Simulation summary

[HSE06] rubidium calcium hydride (space group Pm-3m, cubic), Y-on-Ca substitution (YCa), 12.5% Y doping: calculated widest gap near the Fermi level = 3.644 eV, net spin moment of the cell = 1 μB, largest spin moment on one atom = 0.091 μB
[r2SCAN shifted to the HSE06 gap] Nb3BaO7N (space group Cm, monoclinic): refractive index at long wavelengths = 2.17, electronic permittivity = 4.72, refractive index at 589 nm = 2.25, birefringence at long wavelengths = 0.124, birefringence at 589 nm = 0.138, onset of direct absorption at 1 per μm = 3.34 eV
[HSE06+D3] C10H4F2O2S (space group Pnma, orthorhombic), pressurized to 1.5 GPa: volume = 10 Å³ per atom [observed: C10H4F2O2S (Pnma) at ambient pressure: volume 11.22 Å³/atom (120 K, diffraction)]
[r2SCAN] Y12Cu5In (space group Immm): permittivity at 633 nm (ε1) = -6.4, permittivity at 633 nm (ε2) = 16